DFT results

the Ag2TeS(110) surface (space group Cmc2_1, No. 36) (t_film = 4.1 Å) was studied in sX-LDA (remark: doubtful: this k-mesh is coarse for a metal), where its surface electron affinity equals 3.7 eV.
Within hybrid DFT (HSE06), Sb2Se2S (space group R-3m) is found to have a calculated least direct gap of 0.31 eV. As measured, Sb2Se2S (alloy, Pnma) has a band gap of 1.25 eV (nanostructure, optical absorption).
Within DFT (r2SCAN), AgAuZn4 (space group F-43m, No. 216) is found to have a nearest neighbours (Zn–Zn) of 2.51 Å, a nearest neighbours (Ag–Zn) of 2.94 Å and a nearest neighbours (Au–Zn) of 2.94 Å.
Within DFT (r2SCAN), Mo2Rh3Zn (space group P4/mmm, No. 123) (remark: metallic, and in good metals electrons carry most of the heat) is found to have a bulk over shear modulus of 2.00, a longitudinal sound speed of 6.13 km/s, a transverse sound speed of 3.36 km/s, a mean sound speed of 3.74 km/s, a Debye temperature of 461 K and a minimum lattice thermal conductivity of 1.2 W/(m K).
a-BaO–Bi2O3–SiO2 (28.7 mol% BaO, 27.9 mol% Bi2O3, 43.3 mol% SiO2) was studied in r2SCAN+rVV10 (remark: a learned potential made the glass), where its harmonic heat capacity (500 K) equals 0.359 J/(g K) and its harmonic heat capacity (600 K) equals 0.372 J/(g K).
CsYMgSe3 (space group Cmcm, No. 63) was studied in vdW-DF3-opt2, where its volume equals 31 Å³ per atom.
TiNb6Mo5 (space group Cmmm, No. 65) was studied in DFT (r2SCAN), where its reflectance (450 nm) equals 58 %, its reflectance (550 nm) equals 57 %, its reflectance (633 nm) equals 58 % and its reflectance (650 nm) equals 58 %.
Within r2SCAN with HSE06 band edges, the lanthanum vacancy in La3CuSiS7 (space group P6_3, No. 173) (remark: further charges may be stable) is found to have a zero phonon line (electron capture at charge -2) of 1.26 eV, a relaxation energy (electron capture at charge -2) of 0.38 eV, a mean phonon energy (electron capture at charge -2) of 22 meV, a lower bound on the Huang Rhys factor (electron capture at charge -2) of 17.1, a classical barrier to nonradiative capture (electron capture at charge -2) of 0.50 eV and an emission peak if radiative (electron capture at charge -2) of 0.88 eV.
Within r2SCAN+rVV10, RbPbPaS4 (space group Imma, No. 74) is found to have a mean Bader basin volume (Rb) of 28.6 Å³, a mean Bader basin volume (Pb) of 26.4 Å³, a mean Bader basin volume (Pa) of 19.1 Å³ and a mean Bader basin volume (S) of 34.0 Å³.
Within DD-RSH-CAM, a magnesium-for-aluminum substitution in α-Al2O3 (space group R-3c, No. 167) (remark: further charges may be stable) is found to have an emission width at 300 K (electron capture at charge 0) of 0.90 eV.
RbZnBP2O8 (space group P-1, No. 2) was studied in DFT (r2SCAN), where its rms displacement at 298 K (Rb, a) equals 0.155 Å, its rms displacement at 298 K (Rb, b) equals 0.170 Å, its rms displacement at 298 K (Rb, c) equals 0.176 Å, its rms displacement at 298 K (Zn, a) equals 0.107 Å, its rms displacement at 298 K (Zn, b) equals 0.107 Å and its rms displacement at 298 K (Zn, c) equals 0.101 Å.
SiPF (space group R3m) was studied in r2SCAN+rVV10, where its mean Bader charge (Si) equals 2.51 e, its mean Bader charge (P) equals -1.62 e and its mean Bader charge (F) equals -0.89 e.
Within hybrid DFT (HSE06), SrSeO4 (space group P21/c) is found to have a lattice constant a of 6.908 Å, a lattice constant b of 7.399 Å, a lattice constant c of 8.672 Å and a cell angle β of 126.67 degrees. Measurements on SrSeO4 (P21/c) find b = 7.34 Å (single crystal, single-crystal X-ray diffraction, on the paper's own axes).
NiCo5Se12 (space group C2/m, No. 12) was studied in r2SCAN+rVV10, where its magnetic moment equals 0.0 μB per atom.
Sc6Se2S (space group P21/c) was studied in DFT (r2SCAN), where its formation energy equals -1.2 eV per atom.
Sc3Sb2 (space group R-3m, No. 166) was studied in PET-OMAD-S (machine-learned potential), where its lowest optical phonon at the zone centre (negative if imaginary) equals 59.63 cm⁻¹.